With DFT-HSE06, we obtain for the potassium lithium copper bromide KLiCu2Br4 in I222, #23 (-0.5% strain applied along the [010] axis) a lattice parameter along the a axis of 6.827 Å, a b lattice parameter of 8.011 Å, a unit-cell parameter c of 8.593 Å, a mass per unit volume of 3.482 g/cm^3, an average nearest-neighbor distance of 2.470 Å and a smallest first-neighbour distance of copper of 2.283 Å. Calculations on I incorporated on the Te sublattice (3-fold site) in magnesium gallium telluride MgGa2Te4 in R-3m, #166 (I doping level: 6.25%) with r2SCAN+D3(BJ) yield a lattice parameter along the a axis of 4.253 Å, a unit-cell parameter c of 41.51 Å, a mean dopant–neighbour distance over the 3 closest atoms of 2.888 Å and a relative change in volume per atom of 0.950 %. With DFT-r2SCAN, we obtain for YPt2Sn in P63/mmc a lattice parameter along the a axis of 4.530 Å, a unit-cell parameter c of 9.093 Å, a mass per unit volume of 12.29 g/cm^3 and an average nearest-neighbor distance of 2.802 Å. Calculations on AsCl5 in C2/m, #12 (under 2 GPa) with HSE06+D3 yield a lattice parameter along the a axis of 15.27 Å, a b lattice parameter of 7.862 Å, a unit-cell parameter c of 8.683 Å, a mass per unit volume of 2.841 g/cm^3, an average nearest-neighbor distance of 2.183 Å and a smallest first-neighbour distance of arsenic of 2.077 Å. Calculations on N incorporated on the O sublattice (site 1 of 4) in hafnium tungsten ruthenium oxide HfW2RuO8 in Cmm2, #35 (on 1 of 16 sublattice sites) with DFT-r2SCAN yield a lattice parameter along the a axis of 6.849 Å, a b lattice parameter of 6.849 Å, a unit-cell parameter c of 5.858 Å, a mean dopant–neighbour distance over the 3 closest atoms of 2.027 Å and a relative change in volume per atom of 0.316 %. With revPBE, we obtain for cubic Laves phase LuFe2 a lattice parameter along the a axis of 7.212 Å. In experiments on LuFe2 (Fd-3m), a = 7.215 Å (MgCu2 type). Calculations on ZnAsP in I212121, #24 with DFT-r2SCAN yield a lattice parameter along the a axis of 4.297 Å, a b lattice parameter of 7.185 Å, a unit-cell parameter c of 7.749 Å, a mass per unit volume of 4.756 g/cm^3, an average nearest-neighbor distance of 2.355 Å and an average distance d_avg from Zn to the 4 nearest atoms of 2.504 Å. With vdW-DF-cx, we obtain for BeAlSiO4(OH) in P21/c a lattice parameter along the a axis of 4.650 Å, a b lattice parameter of 14.366 Å, a unit-cell parameter c of 4.804 Å and a lattice angle β of 100.20 °. In experiments on BeAlSiO4(OH) (P21/c), c = 4.633 Å (euclase, monoclinic, single crystal, 300 K, P21/a setting, single-crystal XRD, on the paper's own axes). With DFT-r2SCAN, we obtain for MgTi2Rh3 intermetallic in P4/mmm, #123 a lattice parameter along the a axis of 3.104 Å, a unit-cell parameter c of 9.220 Å, a mass per unit volume of 8.014 g/cm^3 and an average nearest-neighbor distance of 2.639 Å. With DFT-r2SCAN, we obtain for the strontium copper selenide SrCuSe2 in Cmcm, #63 ((001)-plane biaxial strain: -1.2%) a lattice parameter along the a axis of 4.235 Å, a b lattice parameter of 20.20 Å, a unit-cell parameter c of 4.820 Å, a mass per unit volume of 4.980 g/cm^3, an average nearest-neighbor distance of 2.514 Å and a smallest first-neighbour distance of copper of 2.319 Å. With DFT-r2SCAN, we obtain for InAlPAs in P3m1 (-1.5% uniaxial strain along [1-100]) a lattice parameter along the a axis of 4.045 Å, a unit-cell parameter c of 6.727 Å, a mass per unit volume of 4.272 g/cm^3, an average nearest-neighbor distance of 2.430 Å, a smallest first-neighbour distance of aluminum of 2.366 Å and a maximum first-shell bond length around aluminum of 2.482 Å. Calculations on the vanadium ruthenium cobalt silicide VRuCoSi3 in R3m, #160 (under 6 GPa) with DFT-r2SCAN yield a lattice parameter along the a axis of 3.787 Å, a unit-cell parameter c of 19.64 Å, a mass per unit volume of 6.027 g/cm^3, an average nearest-neighbor distance of 2.301 Å, a smallest first-neighbour distance of silicon of 2.226 Å and a maximum first-shell bond length around silicon of 2.715 Å.